La2IrPdP2 (lanthanum iridium palladium phosphide) (P-6m2) by DFT-r2SCAN → ρ × λ (worst axis) 161 ×10⁻¹⁶ Ω m²
Ca2HgO2I2 (C2/m) by MACE-MPA-0+D3(BJ) (machine-learned potential) → enthalpy of formation -2.02 eV/atom
intermetallic Fe3Pt (R-3m) by DFT-r2SCAN → enthalpy of formation -0.15 eV/atom
TlLaSe2 (thallium lanthanum selenide) (P63/mmc) by r2SCAN with spin–orbit coupling → spin splitting ΔEVB 0.00 meV, linear-in-k valence-band spin-splitting parameter 0.00 eV Å, spin splitting ΔCB 0.00 meV, SOC-induced spin-splitting parameter α (conduction band) 0.00 eV Å
RbCu3Sc2S5 (rubidium copper scandium sulfide) (Cmcm) by DFT-r2SCAN → distance to the convex hull 0.0 meV atom⁻¹, E_coh per atom 4.57 eV/atom, density ρ 4.25 g/cc
Pd6Ag3Ge (palladium silver germanide) (P21/m) by DFT-r2SCAN → K0 141 GPa
intermetallic Hf3Mn2Ni (P4/mmm) by DFT-r2SCAN → EFG tensor eigenvalue Vzz for Mn 1.57 ×10²¹ V/m², Mn-site field-gradient asymmetry parameter 0.00, size of the Mn NMR quadrupolar coupling CQ 12.5 MHz, highest-frequency Mn NQR line 3.75 MHz, EFG tensor eigenvalue Vzz for Ni -2.76 ×10²¹ V/m², Ni-site field-gradient asymmetry parameter 0.00
CuGaTeSe (Cc), at 300 K by r2SCAN+rVV10 → κL,a 8.7 W m⁻¹ K⁻¹, b-axis lattice thermal conductivity 8.3 W m⁻¹ K⁻¹, κ_lat (c axis) 9.1 W m⁻¹ K⁻¹
Zn3B7O13F (R3c) by DFT-r2SCAN → square root of the per-axis mean-square displacement (MSD) of Zn at 0 K 0.042 Å, square root of the per-axis mean-square displacement (MSD) of B at 0 K 0.048 Å, square root of the per-axis mean-square displacement (MSD) of O at 0 K 0.049 Å, square root of the per-axis mean-square displacement (MSD) of F at 0 K 0.063 Å
SrGa2(P2O7)2 (P-1), at 300 K by DFT-r2SCAN → cubic anharmonic force as a percentage of the harmonic force at classical thermal displacements 13, Γ_4ph as a percentage of Γ_total for heat-carrying phonons 11, off-diagonal contribution to lattice thermal conductivity in percent 12
Li2UV2S6 (C2/m) by r2SCAN shifted to the HSE06 gap → calculated absorption onset relative to the band gap 0.12 eV, photon energy at which the direct absorption coefficient reaches 10 μm⁻¹ 1.14 eV
BN (P63/mmc) by DFT-r2SCAN → electronic contribution to the dielectric constant from r2SCAN 3.64 [expt.: electronic permittivity 2.95 (hexagonal layered, along c, FTIR reflectance with transfer-matrix fit)]
intermetallic SrZnBi2 (I4/mmm) by PBEsol with spin–orbit coupling → Tc (μ* = 0.10) 0.28 K, Tc (μ* = 0.16) 0.00 K
Ta2Ni3S8 (Pbam) by DFT-r2SCAN → high-frequency edge of the phonon DOS 417 cm^-1, mean vibrational frequency 256 cm^-1, Debye temperature from the mean phonon frequency 491 K, largest frequency gap in the phonon band structure 16 cm^-1, vibrational energy at 0 K 47.6 meV atom⁻¹, cV(298 K) 0.354 kJ/(kg K)
Zr2Mo3Ir (R-3m) by DFT-HSE06 → calculated band-gap energy 0.00 eV
intermetallic V5Mo2Al (I4/mmm) by DFT-r2SCAN (remark: metallic, and in good metals electrons carry most of the heat) → B/G 2.46, P-wave velocity VP 6.75 km/s, transverse wave speed cT 3.46 km/s, vm 3.88 km/s, Debye temperature θD 480 K, κph,min 1.3 W m⁻¹ K⁻¹
double perovskite Ba2CoMoO6 by r2SCAN+U → electron density-of-states effective mass 6.3 m₀, effective density of states in the conduction band at 300 K 4e+20 cm^-3, energy offset of the next same-spin conduction band 0.18 eV, mh 5.2 m₀, density of states effective mass of holes 9.0 m₀, valence band effective density of states Nv at 300 K 6.8e+20 cm^-3
zircon-type HfSiO4, P–H defect pair (P_Si–H_i) by DFT-HSE06 (remark: shallow levels aren't counted) → maximum stable charge 2 e
wurtz-stannite Cu2CdSiSe4 by DFT-r2SCAN → high-frequency edge of the phonon DOS 426 cm^-1, ωLO,max at Γ 423 cm^-1, mean vibrational frequency 164 cm^-1, Debye temperature from the mean phonon frequency 314 K, largest frequency gap in the phonon band structure 166 cm^-1, vibrational energy at 0 K 30.5 meV atom⁻¹
amorphous As13Se56Te31 by r2SCAN+rVV10 (remark: a learned potential made the glass; this method failed its lab check; its conductivities tend to be low) → AF thermal conductivity at 100 K 0.127 W m⁻¹ K⁻¹, AF thermal conductivity at 150 K 0.132 W m⁻¹ K⁻¹, AF thermal conductivity at 200 K 0.134 W m⁻¹ K⁻¹, AF thermal conductivity at 250 K 0.135 W m⁻¹ K⁻¹, AF thermal conductivity at 400 K 0.136 W m⁻¹ K⁻¹, AF thermal conductivity at 500 K 0.136 W m⁻¹ K⁻¹
Al12Si (aluminum silicide) (Im-3) by DFT-r2SCAN → single-crystal elastic constant C11 119 GPa, single-crystal elastic constant C12 59.5 GPa, single-crystal elastic constant C44 31.2 GPa
Ge4SeS3 (P-1), holes by HSE06 with spin–orbit coupling → max. power factor/τ (T = 300 K) 12 ×10¹⁰ W/(m K² s), max. power factor/τ (T = 600 K) 32 ×10¹⁰ W/(m K² s), max. power factor/τ (T = 900 K) 50 ×10¹⁰ W/(m K² s)
CaSn2S3 (calcium tin sulfide) (P-3m1) by DFT-r2SCAN → enthalpy of formation -1.05 eV/atom
Ga2CrMoO6 (gallium chromium molybdenum oxide) (C2/c), (100)-oriented surface, outermost layer Ga, subsurface O by r2SCAN+U → outward shift δz of outer Ga atoms with respect to mid-slab -0.65 Å
InSeH (Pm) by r2SCAN+D3(BJ) → hole effective mass (harmonic mean over directions) 2.380 m₀
SrV2As2 (I4/mmm) by DFT-r2SCAN → partial DOS of Sr 4d states at EF per eV and Sr atom 0.12, partial DOS of V 3d states at EF per eV and V atom 0.78, partial DOS of As 4s states at EF per eV and As atom 0.021, partial DOS of As 4p states at EF per eV and As atom 0.14
CdTe(111)B/Bi2Te3(0001) by r2SCAN+rVV10 → ideal work of separation 0.40 J/m^2, shortest distance across the interface 3.16 Å
AgAsSe2 (P3m1) by r2SCAN+rVV10 → electron density-of-states effective mass 0.31 m₀, effective density of states in the conduction band at 300 K 4.3e+18 cm^-3, splitting between the lowest and second-lowest conduction bands 1.04 eV, mh 0.12 m₀, density of states effective mass of holes 0.37 m₀, valence band effective density of states Nv at 300 K 5.5e+18 cm^-3
IrP2 (iridium phosphide) (P21/c) by DFT-r2SCAN → electron density-of-states effective mass 0.95 m₀, effective density of states in the conduction band at 300 K 2.3e+19 cm^-3, splitting between the lowest and second-lowest conduction bands 0.74 eV, mh 0.39 m₀, density of states effective mass of holes 1.2 m₀, valence band effective density of states Nv at 300 K 3.4e+19 cm^-3
intermetallic CrRh5Cu2 (I4/mmm) by DFT-r2SCAN → volume-specific absorption cross-section σ_abs/V of a small sphere in H₂O (400–700 nm) 9.1 μm²/μm³, volume-specific absorption cross-section σ_abs/V of a small sphere in H₂O (700–1350 nm) 2.3 μm²/μm³
intermetallic Sr3Ag3Al2 (Pnma) by DFT-r2SCAN → EFG tensor eigenvalue Vzz for Al 0.88 ×10²¹ V/m², Al-site field-gradient asymmetry parameter 0.88, size of the Al NMR quadrupolar coupling CQ 3.14 MHz, highest-frequency Al NQR line 0.846 MHz
rutile GeO2 (P42/mnm), electrons as charge carriers by PBEsol on HSE06 bands → all-valley density-of-states mass m_DOS at 300 K 0.28 m₀, effective DOS at 300 K 0.36 ×10¹⁹ per cm³, model-predicted Seebeck coefficient α at a doping level of 1e18 cm⁻³ and T = 300 K -280 uV/K, modelled peak thermoelectric power factor at 300 K 6.0 μW/(cm K²), ion-clamped dielectric constant 3.90, low-frequency dielectric constant ε(0) 14.0